First-principles data

DFT-HSE06 run on KSnH [Ama2], -3% biaxial strain in the (001) plane, other dimensions held finished: calculated lowest direct bandgap = 0.864 eV, total energy per atom referenced to zero strain = 7.664 meV per atom, average in-plane stress (σxx + σyy)/2 (tensile > 0) = -1.568 GPa
DFT-HSE06 run on CsRb2AgF5 [Immm] finished: calculated Eg = 1.02 eV
r2SCAN+SOC run on Rb3K3Te2S4 [#189] finished: valence-band spin splitting = 0.00 meV, conduction-electron spin splitting = 0.00 meV
DFT-r2SCAN run on ZrTiMn [Imma] finished: average interband contribution to Im(ε) in the 800–2500 nm range = 44
DFT-r2SCAN run on K3Na3Ni4O8 [#1] finished: ρ = 3.40 g/cm³, E_hull (compound itself excluded from the hull) = 21 meV per atom, cohesion energy = 4.00 eV/atom
revPBE+D3, Reuss's bound, as under hydrostatic pressure run on siderite (FeCO3) (remark: D3 may have made this false) finished: incompressibility = 109 GPa [observed: bulk modulus 117 GPa (calcite structure, powder, 300 K, high-pressure XRD)]
r2SCAN+U run on Na2TlFeO4 [#10] finished: energy offset ΔE to the next same-spin valence band = 0.02 eV
MACE-MPA-0 (machine-learned potential) run on Zr2NiGe [P21/m] finished: volume = 18.1 A^3/atom
r2SCAN+rVV10 run on β-HgO2 finished: ∂Eg/∂p = -74.7 meV/GPa, calculated hydrostatic deformation potential of the gap (dE_g/dlnV) = 3.46 eV, calculated volume deformation potential of the minimum direct band gap = 3.43 eV, K = 46.3 GPa
r2SCAN+U+rVV10 run on CsLiVCl6 [#149] finished: electron effective mass = 18.00 m_e
r2SCAN+U+rVV10 run on Zn2MnSnO6 [#74] finished: maximum atomic magnetic moment μ_max = 2.58 Bohr magnetons, magnetic polarization J = 0.00 T, magnetic energy difference ΔE = E_other − EFM (lowest-energy other order) = -2 meV per magnetic atom
HSE06+D3 run on Bi4Sb2S3 [#164], +1.5% equibiaxial strain in (0001) (remark: without LO-TO splitting) finished: ω_max(Γ) = 223 1/cm
r2SCAN with HSE06 band edges run on (H3O)LiSO4 [Pna21], H vacancy, site 4a at 0.01 0.18 0.48, in the growth that favours it most (remark: further charges may be stable) finished: E_form (EF at midgap) = -0.60 eV
r2SCAN+rVV10 run on KLiY2Se4 [Cmcm] finished: calculated direct gap Eg^dir = 2.01 eV
DFT-HSE06 run on C12H8Br2CoN4 [Pnnm] finished: calculated direct gap Eg^dir = 3.01 eV
DFT-r2SCAN run on Zn3TiO5 [#165] finished: volume = 11.4 A^3/atom